Calculated properties

| Compound | Space group | System | Method | Remark | Result | experimental value |
|---|---|---|---|---|---|---|
| K<sub>2</sub>Sb<sub>2</sub>STe<sub>3</sub> | P1 | - | r²SCAN | - | volume per atom 38.3 Å3/atom | - |
| Rb4Ag3F10 | I4/mmm | - | r²SCAN | - | Ag 4d contribution to N(E<sub>F</sub>) in states per eV per Ag atom 0.77; F 2p contribution to N(E<sub>F</sub>) in states per eV per F atom 0.17 | - |
| Cs<sub>2</sub>MnF<sub>5</sub> | P4/mmm | Cd-for-Mn substitution (Cd<sub>Mn</sub>), substituted fraction x = 1/4 | r²SCAN | not the ground state | lattice parameter a 6.518 Å; c-axis length 4.169 Å; mean dopant–neighbour distance over the 4 closest atoms 2.198 Å; relative change in volume per atom 2.179 % | - |
| Li<sub>2</sub>FeIn(P<sub>2</sub>O<sub>7</sub>)<sub>2</sub> | P1 | - | r2SCAN+U | - | antiferromagnetic transition temperature 1.9 K; magnetic transition temperature (MFA) 5.4 K; θ<sub>CW</sub> -5.4 K; magnon energy bandwidth 0.55 meV; maximum spin-wave velocity 0.40 km s⁻¹; lowest magnon velocity 0.10 km s⁻¹ | - |
| ordered MoS0.5Se0.5Te | Cm | two-dimensional crystal, 1-layer | r²SCAN | doubtful | surface ionisation energy 5.29 eV | - |
| SrCe<sub>5</sub>P<sub>6</sub> | C2/m | - | r2SCAN+rVV10 | - | ω<sub>p</sub> 0.93 eV; v<sub>F</sub>,rms 0.65 ×10⁵ m/s; electrical resistivity times electron MFP 69.1 ×10⁻¹⁶ Ω m²; lowest plasma frequency ω<sub>p</sub> 0.89 eV; Drude plasma energy (maximum over directions) 0.96 eV; best-axis ρλ 65.2 ×10⁻¹⁶ Ω m² | - |
| Ca8La12Fe8AgC12Sb7 | Fm-3m | double counting: fixed, bands: pbesol, kelvin: 600 | PBEsol+DMFT at 600 K with a fixed double counting | - | magnetic-ion PDOS normalized to the total DOS at the poorer DMFT gap edge (0 when the gap is absent or determined by a wide band) 0.00 % | - |
| CaPtO3 | Pnma | at 300 K | r²SCAN | - | a-axis κ<sub>ph</sub> within one 100 nm crystallite 4.2 W/(m K); lattice contribution to the thermal conductivity along b within one grain of size 100 nm 3.6 W/(m K); κ<sub>L</sub> along c in a single 100 nm grain 3.2 W/(m K) | - |
| K5Ge2Se5 | P-1 | (011) surface | r2SCAN+rVV10 | - | surface energy γ 0.32 J m⁻² | - |
| Hg<sub>2</sub>Os<sub>2</sub>O<sub>7</sub> | Fd-3m | - | r²SCAN | - | B/G 2.22; longitudinal sound velocity 5.30 km s⁻¹; shear wave velocity 2.81 km s⁻¹; average speed of sound 3.14 km s⁻¹; Debye temperature θ<sub>D</sub> 405 K; minimum lattice thermal conductivity 1.1 W/(m K) | Debye temperature = 270.2 K (cubic pyrochlore, calorimetric, heat capacity) |
| AlN | P6<sub>3</sub>/mmc | - | r²SCAN | - | minimum optical phonon frequency ω<sub>min</sub> at the Γ point (imaginary modes negative) 197.9 1/cm; lattice thermal conductivity at room temperature, averaged over x, y and z 52.45 W/(m K); basal-plane (⊥ c) lattice thermal conductivity at room temperature 38.96 W/(m K); c-axis κ<sub>lat</sub> at room temperature 79.45 W/(m K); average lattice thermal conductivity of the isotopically pure crystal at room temperature 52.48 W/(m K) | AlN (P63mc): thermal conductivity = 285 W/(m K) (300 K), thermal conductivity = 2.5 W/(cm K) (single crystal, 300 K, grown by sublimation); AlN (hexagonal, P63mc): thermal conductivity = 285 W/(m K) |
| BaCa<sub>2</sub>Bi<sub>2</sub> | P-3m1 | - | revM11 | - | calculated electronic band gap 5.39 eV | - |
| film of ZrS(001) (P4/nmm) on GaS(0001) (P6<sub>3</sub>/mmc) | - | - | r2SCAN+rVV10 | - | shortest distance across the interface 3.32 Å; interface dipole -0.588 eV | - |
| Ag2CdI4 | I-42m | -1.2% biaxial strain in the (100) plane | HSE | - | minimum optical phonon frequency ω<sub>min</sub> at the Γ point (imaginary modes negative) 29.48 1/cm | - |
| Pt<sub>2</sub>Cu<sub>3</sub>Au | P4/mmm | - | r²SCAN | - | reflectance at 450 nm 57 %; reflectance at 550 nm 58 %; reflectance at 633 nm 66 %; reflectance at 650 nm 67 % | - |
| X2-Y<sub>2</sub>SiO<sub>5</sub> | - | Mg-for-Y substitution (Mg<sub>Y</sub>), 8f position, fractional coordinates 0.14, 0.12, 0.84, synthesis conditions most favouring the defect | r2SCAN with HSE06 band edges | further charges may be stable | defect formation energy with E<sub>F</sub> halfway between the VBM and CBM 0.11 eV | - |